Measured properties

TiCl3 (P-31c, 16 atoms per cell, diffraction) | measured | unit cell volume 383 Å³, or 23.93 Å³ per atom